Reported measurements

Task: give the experimental result for CrTe2 (P-3m1, Z = 1, 1.6 K, neutron powder diffraction).
Answer: cell volume V 75.18 Å³

Q: What cell volume V has been measured for GaCo (Pm-3m, Z = 1, diffraction)?
A: 23.97 Å³.